Task: give the experimental result for SrNi2As2 (ThCr2Si2-type tetragonal, I4/mmm, 10 atoms per cell, single crystal, 124 K, single-crystal x-ray diffraction).
Answer: cell volume V 174.4 Å³

Task: give the experimental result for Ti2O3 (R-3c, hexagonal axes, Z = 6, diffraction).
Answer: cell volume V 313.2 Å³

Q: What cell volume V has been measured for C6H4FN (P21/c, 48 atoms per cell, 100 K, diffraction)?
A: 493.9 Å³.

Q: What cell volume V has been measured for EuCo2P2 (ThCr2Si2-type tetragonal, I4/mmm, Z = 2, 300 K, powder XRD)?
A: 160.3 Å³.

Q: What cell volume V has been measured for C9H6OS (Pc, Z = 2, 293 K, diffraction)?
A: 373.5 Å³.

Q: What cell volume V has been measured for CsPrS2O8 (Pnna, 48 atoms per cell, diffraction)?
A: 731 Å³.

Task: give the experimental result for NbBi2O6 (Pca21, Z = 4, 295 K, diffraction).
Answer: cell volume V 490.7 Å³

Q: What cell volume V has been measured for Os (hcp, P63/mmc, 2 atoms per cell, 298 K)?
A: 27.99 Å³.